CsLiBeCl4 (Ama2) / PBE / calculated least direct gap 5.65 eV
Zn2SiO4-III (Pnma) / HSE06 / calculated least direct gap 4.66 eV / density 4.20 g/cm³ / energy above competing phases 13 meV/atom; vs measured: Zn2SiO4 (willemite, R-3): band gap 5.4 eV, density 4 g/cm³ (specific gravity of mineral)
LiGaF4 (P2_1/c) / r²SCAN / calculated least direct gap 6.49 eV
MgSc2S4 (Fd-3m) / HSE06 / calculated least direct gap 2.61 eV; vs measured: band gap 3.0 eV (powder, 300 K, optical)
cubic perovskite KOsO3 / HSE06 / calculated least direct gap 2.19 eV
BeW2O7 (R3) / r²SCAN / calculated least direct gap 4.30 eV
KHo2CuSe4 (Cmcm) / HSE06 (remark: 4f levels left out) / calculated least direct gap 1.97 eV
Mn5Ta2O12 (R-3) / r²SCAN / calculated least direct gap 1.38 eV
Li2(IO3)2(O2) (P1) / HSE06 / calculated least direct gap 3.93 eV
SbAs3Se4F6 (P2_1/m) / r²SCAN+D4 / calculated least direct gap 2.31 eV
LiHfOsSb (F-43m) / r²SCAN / calculated least direct gap 1.34 eV
Sr2P2Se6 (P2_1/c) / HSE06 / calculated least direct gap 3.20 eV
Sr2NiMnO6 (P-3m1) / r²SCAN / calculated least direct gap 1.83 eV
Ac2O2Te (P-3m1) / HSE06 / calculated least direct gap 2.06 eV
tetragonal Mg2CoH5 / r²SCAN / calculated least direct gap 1.56 eV
Dion–Jacobson RbSr2Ta3O10 / HSE06 / calculated least direct gap 3.99 eV / density 6.76 g/cm³ / energy above competing phases 5 meV/atom
Na2SrCdAs2 (Pmc2_1) / HSE06 / calculated least direct gap 0.67 eV
CdCo2O4 spinel / HSE06 / calculated least direct gap 3.87 eV
KH4F5 (C2/m) / HSE06 / calculated least direct gap 9.44 eV
PbPtCl6 (F-43m) / HSE06 / calculated least direct gap 2.92 eV
Li2SiO3 (Cmc21) / HSE06 / calculated least direct gap 7.50 eV
RbVB2O6 (Cc) / HSE06 / calculated least direct gap 4.08 eV
Bi2HgO6 (P-31m) / HSE06 / calculated least direct gap 1.07 eV / density 9.10 g/cm³ / energy above competing phases 149 meV/atom
cubic perovskite KCaH3 / HSE06 / calculated least direct gap 4.51 eV